First-principles data

| Compound | Symmetry | System | Functional | Remark | Result | expt. |
|---|---|---|---|---|---|---|
| MnSO4·H2O | C2/c | - | r2SCAN+U | - | formation energy per atom -1.62 eV atom⁻¹ | formation enthalpy = -1375 kJ/mol for MnSO4(H2O)1 (szmikite, 298.15 K) |
| Be3PbS3Se | P3m1 | - | SevenNet-0+D3(BJ) (machine-learned potential) | - | lowest zone-center optical phonon frequency (negative if imaginary) 25.76 cm-1 | - |
| MnBeZn2O4 | I-42m | - | CAM-B3LYP | - | lowest zone-center optical phonon frequency (negative if imaginary) 164.6 cm-1 | - |
| K2Sn(NH2)6 | R-3 | electron transport | HSE06+SOC | - | S (300 K, doping 1e+18 cm⁻³) -392 μV K⁻¹; S (300 K, doping 1e+19 cm⁻³) -202 μV K⁻¹; S (300 K, doping 1e+20 cm⁻³) -63 μV K⁻¹ | - |
| Pd6Cu2Ga | Fmmm | - | r2SCAN | - | Vzz(Cu) -1.10 ×10²¹ V/m²; EFG asymmetry parameter η at the Cu site 0.01; Cu quadrupolar coupling magnitude 5.88 MHz; highest NQR transition frequency for Cu 2.94 MHz; Vzz(Ga) -1.48 ×10²¹ V/m²; EFG asymmetry parameter η at the Ga site 0.30 | - |
| Tm2SnTe | R-3m | - | r2SCAN+rVV10 | 4f levels left out | calculated band-gap energy 0.00 eV | - |
| YSi | Pnma | - | r2SCAN | - | dip position in the reflection spectrum 610 nm; reflectance at the dip 41 % | - |
| Rb3K3MnBr8 | R-3m | - | r2SCAN+U+rVV10 | - | conduction-band density-of-states effective mass 0.27 m0; NC (300 K) 3.5e+18 cm⁻³; CB1–CB2 separation within the CBM spin channel 1.57 eV; energy distance to the bottom of the conduction band of opposite spin 0.30 eV; hole mass 14 m0; density-of-states mass md* for holes 9.2 m0 | - |
| CoF2 | P-31m | - | r2SCAN+U | - | bulk modulus B0 107 GPa | CoF2 (rutile, P42/mnm): bulk modulus = 110.41 GPa (298 K, adiabatic, Hill average from single-crystal elastic constants, ultrasonic pulse) |
| WRhIr | P21/m | - | r2SCAN | - | elastic modulus c11 585 GPa; elastic modulus c12 191 GPa; elastic modulus c13 232 GPa; elastic modulus c22 659 GPa; elastic modulus c23 213 GPa; elastic modulus c33 550 GPa | - |
| L10 MnIr | P4/mmm | - | r2SCAN | - | direction-averaged coefficient of linear thermal expansion (CLTE) at 300 K 9.1 ppm/K; linear thermal expansivity α averaged over the range 300–1000 K 9.8 ppm/K; full-QHA average linear expansion coefficient α at 300 K 9.6 ppm/K; electronic component αe of the coefficient of thermal expansion 0.2 ppm/K; Gruneisen constant at 300 K 2.05; isochoric temperature derivative of pressure at 300 K 5.9 MPa/K | - |
| La6Sn2SbSe3 | C2/m | Mössbauer signal from 119Sn nuclei | r2SCAN+rVV10 | - | Sn IS vs. CaSnO3 or SnO2 2.00 mm/s; Sn Mössbauer ΔEQ -0.04 mm/s; Vzz(Sn) 0.52 ×10²¹ V/m²; EFG asymmetry parameter η at the Sn site 0.15 | - |
| C16H10ClCuN5O | P-1 | - | r2SCAN+rVV10 | - | electron effective mass me* at 2° to [011] 1.4 m0; conduction-band effective mass 3° off the bc-plane normal 3.1 m0; electron effective mass me* at 12° to [01−1] 18 m0 | - |
| BaTe | P63/mmc | under an applied pressure of 1.5 GPa | r2SCAN | without LO-TO splitting | maximum zone-center phonon frequency (no LO-TO splitting) 127 cm-1 | - |
| SrIrTeO6 | P312 | - | r2SCAN and HSE06 | - | high-frequency dielectric constant ε∞ 4.01; phonon contribution to the static permittivity 5.43; real part of the refractive index 2.00; birefringence 0.411; reflectance R (hν < Eg) 0.111; αe 15.3 Å³ per formula unit | - |
| SrIBr2 | C2/m | - | r2SCAN+rVV10 | - | average volume per atom 41.4 Å3/atom | - |
| P2/c GdTaO4(010) on P-3m1 BaMg2P2(0001) | - | - | r2SCAN+rVV10 | - | ideal work of separation (W_sep) 0.866 J/m2; minimum distance across the interface d_min 2.00 Å; interface dipole barrier -0.180 eV | - |
| Ba2RhO4 | I4/mmm | - | r2SCAN | - | average volume per atom 15.3 Å3/atom | - |
| ordered Sb2Se1.5S1.5 | P21/m | - | r2SCAN+rVV10 | - | linear pressure coefficient of Eg -25.5 meV/GPa; calculated dE_g/d ln V 0.62 eV; calculated direct-gap volume deformation potential aV 0.52 eV; K 24.2 GPa | - |
| In(SeH)Se | Cc | - | r2SCAN+rVV10 | - | hole effective mass along the c axis 0.76 m0; hole effective mass along the b axis 0.80 m0; hole effective mass perpendicular to the bc plane 22 m0 | - |
| C12H8F3N3O | P-1 | - | r2SCAN+rVV10 | - | conduction-band density-of-states effective mass 5.1 m0; NC (300 K) 2.9e+20 cm⁻³; energy separation between the two lowest conduction bands 0.02 eV; hole mass 2.8 m0; density-of-states mass md* for holes 4.2 m0; effective density of states for holes at T = 300 K 2.2e+20 cm⁻³ | - |
| Ag6Al | C2/m | - | r2SCAN | - | ε′(633 nm) -18; imaginary permittivity ε″ at 633 nm 3.6 | - |
| YTiSbO6 | P312 | - | r2SCAN | signs depend on the cell's orientation | piezoelectric constant e14 -0.36 C m⁻²; piezoelectric constant e22 0.03 C m⁻² | - |
| FeVF6 | R-3 | temperature: 300 K | r2SCAN+U | - | κ_lat 7.9 W/m-K; lattice thermal conductivity without isotope scattering 7.9 W/m-K; lattice thermal conductivity including grain-boundary scattering (100 nm grains) 6.2 W/m-K; lattice thermal diffusivity 2.9 mm²/s; isochoric volumetric heat capacity 2.75 MJ/(m³ K); Cv-weighted anharmonic phonon linewidth as % of frequency 2.4 | - |
| orthorhombic ThS2(001)/rhombohedral Al2O3(0001) | - | - | r2SCAN+rVV10 | - | ideal work of separation (W_sep) 1.27 J/m2; minimum distance across the interface d_min 2.16 Å; interface dipole barrier 1.92 eV | - |
| CsNiCl3 | P63/mmc | (21-30) slab, Cl-terminated, with Cl, Cs and Cl beneath, from the bulk band edges | r2SCAN+U+rVV10 | - | valence band maximum below the vacuum level 7.00 eV | - |
| K2RaSnPo4 | I-42m | - | r2SCAN+rVV10 | - | number of 6p electrons per polonium atom in filled states 4.8; occupied Po 6p band centre relative to the VBM -1.46 eV | - |
| AuTeI | P21/c | - | MS2 | - | average volume per atom 34.5 Å3/atom | volume = 32.36 Å³/atom (diffraction) |
| MgGa10O16 | R3m | - | DD-r2SCANH with spin-orbit coupling | - | calculated band-gap energy 5.47 eV | - |
| NaBa3NbO6 | R-3c | - | r2SCAN | - | temperature derivative of the valence band maximum energy at 300 K without thermal expansion 0.50 meV/K; zero-point shift ΔE_VBM without lattice expansion 329 meV; electron–phonon renormalisation of the valence band maximum at 300 K with fixed lattice parameters 414 meV | - |
| Rb2Ag2PaTe4 | C2/m | - | r2SCAN+rVV10 | - | calculated band-gap energy 0.80 eV | - |
| Zr3Ir2RhIn3 | P-62m | - | rMS-RPBEl | doubtful: the average over energy may be far from the value at the Fermi level itself, and can even change the other way | mean density of states in a window of roughly ±0.4 eV centred on EF 0.519 states/eV per atom | - |